Computed values

formula & space group & case & functional & remark & static permittivity & measured \\
\hline
TlKO & C2/m & - & r2SCAN+rVV10 & - & 9 & - \\
Ra2ZrSe4 & Pnma & - & r2SCAN+rVV10 & - & 18 & - \\
elpasolite dipotassium sodium aluminum hexafluoride & - & +1.5% biaxial strain in the (111) plane, other dimensions held & DFT (PBE) & - & 8 & - \\
YSeCl & Pmmn & - & r2SCAN+D4 & - & 10 & - \\
Be₂K₂TeS₄ & Cmcm & - & r2SCAN+rVV10 & - & 15 & - \\
AlScN₂ & R3̄m & - & DFT (PBE) & - & 37 & - \\
AlAs & P63mc & on the lattice of AlP & DFT (PBEsol) & - & 11 & unstrained AlAs (F-43m): static permittivity 10.06 (300 K, derived from the measured refractive index) \\
LaAgCdP2 & P3m1 & - & r2SCAN meta-GGA & - & 25 & - \\
ScCuBaTe₃ & Cmcm & - & r2SCAN+rVV10 & - & 19 & - \\
β-cadmium indium selenide & I4̄ & - & DFT (PBEsol) & doubtful & 12 & - \\
thorium nitride fluoride & R3̄m & - & HSE06 hybrid DFT & - & 19 & - \\
SbNbO₄ & Pna2₁ & - & DFT (PBEsol) & - & 67 & - \\